{"compound": "NiV3O8", "space_group": "C2", "method": "HSE06", "calculated lowest direct bandgap [eV]": 2.37}
{"compound": "rubidium praseodymium indium bromide (RbPrIn2Br6)", "space_group": "No. 146", "method": "r2SCAN+rVV10", "remark": "4f levels left out", "calculated lowest direct bandgap [eV]": 3.51}
{"compound": "AgCd2AlO4", "space_group": "I-42m", "method": "HSE06", "calculated lowest direct bandgap [eV]": 1.78, "calculated electronic band gap E_g with SOC included [eV]": 1.34}
{"compound": "EuK2GeSe5", "space_group": "No. 14", "lab value": "band gap 1.84 eV (monoclinic)", "method": "HSE06", "calculated lowest direct bandgap [eV]": 1.89}
{"compound": "MoWBiNaO8", "space_group": "No. 82", "lab value": "MoWBiNaO8 (alloy, I41/a): band gap 3.24 eV (optical absorption)", "method": "HSE06", "calculated lowest direct bandgap [eV]": 4.28, "calculated electronic band gap E_g with SOC included [eV]": 3.35, "calculated SOC-corrected minimum direct gap [eV]": 3.88}
{"compound": "barium lead hafnium oxide (Ba3PbHf2O9)", "space_group": "No. 164", "method": "r²SCAN", "calculated lowest direct bandgap [eV]": 3.67, "calculated electronic band gap E_g with SOC included [eV]": 3.47}
{"compound": "Li3FeO2F2", "space_group": "P2/c", "method": "HSE06", "calculated lowest direct bandgap [eV]": 3.64}
{"compound": "MgCoSn2V3P6O24", "space_group": "No. 1", "method": "r2SCAN+U", "calculated lowest direct bandgap [eV]": 0.50, "calculated electronic band gap E_g with SOC included [eV]": 0.50}
{"compound": "Ce2Br5Cl", "space_group": "Pm", "method": "r2SCAN+U", "calculated lowest direct bandgap [eV]": 1.96}
{"compound": "lorándite TlAsS2", "lab value": "band gap 2.25 eV (lorandite, single crystal, polarized optical spectroscopy), band gap 1.8 eV (lorandite)", "method": "r2SCAN+rVV10", "calculated lowest direct bandgap [eV]": 1.91, "calculated electronic band gap E_g with SOC included [eV]": 1.66}
{"compound": "YVO4", "space_group": "P4/nbm", "lab value": "YVO4 (I41/amd): band gap 3.8 eV", "method": "r²SCAN", "calculated lowest direct bandgap [eV]": 2.63}
{"compound": "zinc ruthenium telluride (Zn2Ru5Te12)", "space_group": "No. 31", "method": "HSE06", "calculated lowest direct bandgap [eV]": 1.22}
{"compound": "cubic KTO", "lab value": "smallest direct gap 4.15 eV (295 K, spectroscopic ellipsometry)", "method": "RPBE", "calculated lowest direct bandgap [eV]": 2.78}
{"compound": "ScIn(NH2)S2Cl", "space_group": "P21/m", "method": "HSE06+D3", "calculated lowest direct bandgap [eV]": 2.57, "calculated electronic band gap E_g with SOC included [eV]": 2.55, "density [g cm⁻³]": 3.52, "E_compound − E_competing phases [meV per atom]": 89}
{"compound": "rhombohedral antimony(III) telluride", "space_group": "No. 166", "method": "HSE06", "calculated lowest direct bandgap [eV]": 0.26}
{"compound": "La4CaSi3O13", "space_group": "No. 173", "method": "HSE06", "calculated lowest direct bandgap [eV]": 6.49, "calculated electronic band gap E_g with SOC included [eV]": 6.48}
{"compound": "C9H15NO2", "space_group": "No. 1", "method": "HSE06", "calculated lowest direct bandgap [eV]": 5.25, "calculated electronic band gap E_g with SOC included [eV]": 5.25}
{"compound": "C12H14Cl2N2", "space_group": "No. 58", "method": "r2SCAN+rVV10", "calculated lowest direct bandgap [eV]": 2.10}
{"compound": "copper osmium oxide (CuOsO4)", "space_group": "No. 13", "method": "HSE06", "calculated lowest direct bandgap [eV]": 0.09}
{"compound": "NaCuAsO4", "space_group": "P21/c", "method": "HSE06", "calculated lowest direct bandgap [eV]": 3.84}
{"compound": "CaF2-type uranium dinitride", "method": "r²SCAN", "calculated lowest direct bandgap [eV]": 1.07, "calculated electronic band gap E_g with SOC included [eV]": 0.75}
{"compound": "thallium silver manganese bromide (TlAgMnBr6)", "space_group": "No. 149", "method": "HSE06", "calculated lowest direct bandgap [eV]": 0.46}
{"compound": "barium gallium titanium nitride (Ba3GaTiN4)", "space_group": "No. 2", "method": "r²SCAN", "calculated lowest direct bandgap [eV]": 0.26}
{"compound": "Ag2CdNiO4", "space_group": "P2/c", "method": "r2SCAN+U", "calculated lowest direct bandgap [eV]": 0.77}